Computed values

Ta3NbC4 [Pm-3m, #221], biaxial ε_∥ = +1.6%, (001) plane by DFT-PBE => theoretical density 12.36 g/cm³, mean nearest-neighbour (NN) spacing 2.219 Å, minimum first-shell distance around Ta 2.219 Å, longest Ta bond length in the first coordination shell 2.275 Å, ε_zz (z normal to the (001) plane) -0.903 %
ZnOsO4 [P2/c, #13] by DFT-PBEsol => min. optical phonon freq. at Γ (imag. as negative) 115.0 1/cm
BaMgZnS3 [Cmcm, #63], temperature: 300 by Boltzmann equation in PET-MAD, on a structure that the potential relaxed and DFT didn't => mean LTC at 300 K (phonon Boltzmann equation, machine-learned force field) 1.76 W m-1 K-1, lattice thermal conductivity (LTC) along the highest-LTC direction, MLFF-based BTE, 300 K 2.42 W m-1 K-1, lowest principal lattice thermal conductivity (LTC) at 300 K from a phonon BTE calculation with a machine learning potential (MLP) 1.30 W m-1 K-1, max/min LTC anisotropy at 300 K (MLIP-BTE) 1.86, mean phonon thermal conductivity κ_ph at 300 K for isotopically pure material (Boltzmann transport, machine-learned force field) 1.78 W m-1 K-1, average phonon linewidth as a percentage of frequency at 300 K from a BTE calculation with a machine learning potential (MLP) 3.9 %
α-alane (aluminum hydride), under 1.5 GPa by HSE06@PBE => calculated minimum vertical band gap 3.999 eV; vs measured: AlH3 (R-3c) at ambient pressure: optical gap = 3.72 eV (powder, UV-vis diffuse reflectance absorption edge)
CsCo2NbSe6 [C2, #5] by DFT (r2SCAN) => ΔH_f -0.7 eV atom⁻¹
TaVMoC2 [R3m, #160] by DFT-PBEsol => theoretical density 10.40 g/cm³, mean nearest-neighbour (NN) spacing 2.099 Å, a 3.023 Å, length of lattice vector c 21.30 Å, mean distance between the tantalum site and the 3 closest atoms 2.135 Å
Be2PH2Cl3 [C2, #5] by DFT (LDA) => TDDFT absorption depth at 30.4 nm 283.9 nm, TDDFT absorption depth at 58.4 nm 14.7 nm, reflectance at a wavelength of 30.4 nm from time-dependent density functional theory 0.26 %, reflectance at a wavelength of 58.4 nm from time-dependent density functional theory 8.2 %, ratio of the absorption depth at 30.4 nm to that at 58.4 nm 19.4
MgCdAsCl [P3m1, #156] by PET-OMat-S (machine-learned potential) => min. optical phonon freq. at Γ (imag. as negative) 25.09 1/cm
rubidium superoxide [I4/mmm, #139] by DFT (r2SCAN) => bulk elastic modulus 26 GPa
yttrium niobate [P2/c, #13] by hybrid DFT (HSE06) => mean atomic volume 12 A^3/atom; vs measured: YNbO4 (C2/c): volume = 12.36 Å³/atom (diffraction)
Rb3AuPb2Sn2 [Pmmn] by r2SCAN+rVV10 => mean atomic volume 39 A^3/atom
rock-salt zirconium carbide [Fm-3m, #225], under 12 GPa by DFT-PBE (remark: without LO-TO splitting) => top zone-centre optical mode 462 1/cm; vs measured: ZrC (Fm-3m) at ambient pressure: zone-centre TO phonon = 13 THz (zone-centre optical mode, TO and LO not distinguished)
InGaS2 [P-1] by r2SCAN+rVV10 => mean atomic volume 22 A^3/atom
CrRhTe [F-43m, #216] by DFT-PBEsol => theoretical density 8.46 g/cm³, Fermi-level density of states 0.79 per eV per atom
CdCoTc2O6 [Pmc21, #26] by r2SCAN+U => ΔH_f -1.5 eV atom⁻¹
NiSb2Te4 [R-3m], sheet, 1 layer by vdW-DF-C09 => energy of cleavage 0.6 J/m^2